[HSE06@PBE] InAlO3 (R3m), -0.5% biaxial strain in the (0001) plane: calculated band gap = 3.98 eV
[r2SCAN+rVV10] PbV2O6 (C2/m): formation energy = -2.33 eV/atom; vs experiment: PbV2O6 (Pnma): formation enthalpy = -1842 kJ/mol (room-temperature solution calorimetry)
[r2SCAN meta-GGA] PdNbS2 (P63/mmc): density = 6.09 g/cm³, energy above competing phases = 49 meV/atom, cohesive energy = 5.03 eV/atom, states at Fermi level = 0.45 per eV per atom
[r2SCAN meta-GGA] Sc2Tc3Ru (P6_3/mmc): density = 8.09 g/cm³, energy above competing phases = -6 meV/atom, cohesive energy = 5.89 eV/atom, states at Fermi level = 1.02 per eV per atom
[HSE06 hybrid DFT] ZnGeSbP (Pna21): calculated band gap = 1.02 eV
[PET-OMat-S (machine-learned potential)] CoNiB2 (Amm2): formation energy = -0.29 eV/atom
[r2SCAN meta-GGA] β-VO(PO4): volume = 11.8 Å³/atom; vs experiment: volume = 11.87 Å³/atom (diffraction)
[HSE06 hybrid DFT] Rb2NbHO3 (I4mm): volume = 16.8 Å³/atom
[r2SCAN meta-GGA] MgTa2O3N2 (Cmcm): calculated Kane energy of the transition across the least direct gap = 1.06 eV
[DFT (PBEsol)] ZrAl6 (Cmmm): density = 3.60 g/cm³, states at Fermi level = 0.37 per eV per atom
[r2SCAN+rVV10] WO2Cl2·H2O (Pmn21): formation energy = -1.53 eV/atom
[DFT (PBE)] LiTa2W2B5 (Cmcm): density = 12.40 g/cm³, energy above competing phases = 60 meV/atom, cohesive energy = 7.05 eV/atom, states at Fermi level = 0.34 per eV per atom
[PET-MAD-S 1.6 (machine-learned potential)] B1 NbC: longitudinal speed of sound in a polycrystal = 6.789 km/s, transverse speed of sound in a polycrystal = 3.697 km/s, elastic Debye temperature = 545.6 K; vs experiment: Debye temperature = 790 K (calorimetric, T³ term of the low-temperature heat capacity)
[DFT (PBEsol)] AlSb (F-43m): shear modulus (Hill average) = 29.19 GPa, Young's modulus (Hill average) = 74.20 GPa, elastic constant C11 = 80.94 GPa, elastic constant C12 = 40.56 GPa, elastic constant C44 = 37.36 GPa; vs experiment: shear modulus = 31.9 GPa, Young's modulus = 83 GPa (polycrystal, 298 K), C11 = 89.39 GPa (sphalerite, 300 K, ultrasonic wave propagation), C12 = 43.41 GPa (zinc blende, 300 K), C44 = 41.55 GPa (sphalerite, 300 K, ultrasonic wave propagation)
[r2SCAN meta-GGA] VNbCB (P3m1): volume = 10.5 Å³/atom
[PBE+D3(BJ)] 3R-MoS2 (R3m), two-dimensional crystal, 5 layers: cleavage energy = 0.55 J/m2
[GW (G₀W₀@PBE)] KNa2Sb (Fm-3m), at 3 GPa: calculated band gap = 2.26 eV; vs experiment: KNa2Sb (cubic, Fm-3m): band gap = 1.0 eV (p-type photocathode)
[DFT (PBEsol)] ThBe2H2 (P-3m1): resistivity at 300 K of a square wire 8 nm wide = 36.5 μΩ cm
[PBE+D3(BJ)] InSbSeTe2 (P2_1/m), on the lattice of BiSbSeTe2: calculated band gap = 0.00 eV
[r2SCAN meta-GGA] palmierite-type Sr3V2O8 (remark: without LO-TO splitting): highest zone-center phonon frequency = 900 cm-1
[r2SCAN meta-GGA] LuNi4GeB (F-43m): density = 8.33 g/cm³, cohesive energy = 4.68 eV/atom, states at Fermi level = 0.701 per eV per atom
[DD-r2SCANH with spin-orbit coupling] PbLuInS4 (Pnma): excess of the least direct gap over the band gap by DD-r2SCANH = 0.41 eV
[r2SCAN+U] BaSrVO4 (P4/nmm): formation energy = -2.97 eV/atom
[PW91] BiScInN3 (I4mm): density of states within about 0.2 eV of the Fermi level = 0.113 states/eV per atom